HfGe2 [P6222]
functional: r2SCAN meta-GGA
volume: 17.6 Å^3/atom
observed: HfGe2 (Cmcm): volume = 18.03 Å³/atom (diffraction)